Calculated properties

BeGeN2 (I-42d)
functional: MACE-MPA-0 (machine-learned potential)
compression modulus: 198 GPa

trigonal RbK₃(SeO₃)₂ (P3̄, no. 147)
functional: r²SCAN+rVV10
compression modulus: 30 GPa

tetragonal CaGd₄ON₄ (I4/m, no. 87)
functional: DFT-r2SCAN
compression modulus: 147 GPa

Rb3Mn2Cl7 (I4/mmm)
functional: r²SCAN+U+rVV10
compression modulus: 29 GPa

tetragonal ZrMoO₄ (I4₁/amd, no. 141)
functional: r²SCAN+U
compression modulus: 271 GPa

rhombohedral SrLa₃Ni₈ (R3m, no. 160)
functional: DFT-r2SCAN
compression modulus: 103 GPa

LiTaO3 (P-1)
functional: DFT-r2SCAN
compression modulus: 78 GPa
observed: LiTaO3 (R3c): bulk modulus 124.6 GPa (single crystal, 298 K, constant E, Reuss value from measured single-crystal elastic constants)

Fe6Al5 (C2/m)
functional: DFT-r2SCAN
compression modulus: 138 GPa

hexagonal SrCa₃Al₃Si₅ (P6̄m2, no. 187)
functional: DFT-r2SCAN
compression modulus: 61 GPa

rhombohedral Nb₃Fe₈Zn (R3m, no. 160)
functional: DFT-r2SCAN
compression modulus: 157 GPa

orthorhombic CsCuSe (Cmcm, no. 63)
functional: DFT (LDA)
compression modulus: 20 GPa

tetragonal Ag₂MgF₄ (I4/mmm, no. 139)
functional: DFT-r2SCAN
compression modulus: 81 GPa

Heusler Co₂ZrSn (Fm3̄m, no. 225)
functional: DFT-r2SCAN
compression modulus: 162 GPa

LaAlO3 (P21/m)
functional: DFT-r2SCAN
compression modulus: 127 GPa
observed: LaAlO3 (rhombohedral perovskite, R-3c): bulk modulus 177 GPa (XRD)

Ca5MnP4 (Cm)
functional: MACE-MPA-0 (machine-learned potential)
remark: not the ground state
compression modulus: 45 GPa

Ca6Cr2N6H (R-3)
functional: DFT-r2SCAN
compression modulus: 94 GPa

tetragonal Ta₂Pd₃Ag (P4mm, no. 99)
functional: MACE-MPA-0 (machine-learned potential)
remark: doubtful: the cell is unstable against strain in DFT
compression modulus: 197 GPa

tetragonal MoFe₂Ni₉ (P4/mmm, no. 123)
functional: DFT-r2SCAN
compression modulus: 224 GPa

monoclinic Sr₂Lu₂Cu₂SeS₅ (Cm, no. 8)
functional: PET-OMAD-S (machine-learned potential)
compression modulus: 58 GPa

monoclinic KUSe₄ (C2/m, no. 12)
functional: r²SCAN+rVV10
compression modulus: 24 GPa

skutterudite BaPt₄Ge₁₂
functional: DFT-r2SCAN
compression modulus: 109 GPa

hexagonal CuZn₃ (P6₃/mmc, no. 194)
functional: DFT-r2SCAN
compression modulus: 116 GPa

monoclinic Sr₂Ca₃Rh₂ (C2/m, no. 12)
functional: DFT-r2SCAN
compression modulus: 30 GPa

KAsOF4 (P21/c)
functional: DFT-r2SCAN
compression modulus: 18 GPa

Y2Pt3PdGa2 (P3m1)
functional: DFT-HSE06
compression modulus: 130 GPa

cubic Y₃InO (Pm3̄m, no. 221)
functional: HISS
compression modulus: 88 GPa

orthorhombic Ru₅CuAl₆ (Immm, no. 71)
functional: DFT-r2SCAN
compression modulus: 204 GPa

monoclinic Bi₃SbSe₃ (P2₁/m, no. 11)
functional: r²SCAN+rVV10
compression modulus: 26 GPa

orthorhombic Sc₃SiS₂ (Immm, no. 71)
functional: DFT-PBEsol
compression modulus: 97 GPa

triclinic C₂₄H₃₄CoN₂O₁₀ (P1̄, no. 2)
functional: r²SCAN+rVV10
compression modulus: 18 GPa

Sc2Rh3Au3 (Pmmm)
functional: DFT-r2SCAN
compression modulus: 173 GPa

tetragonal LaCuGeN (P4/nmm, no. 129)
functional: DFT-r2SCAN
compression modulus: 120 GPa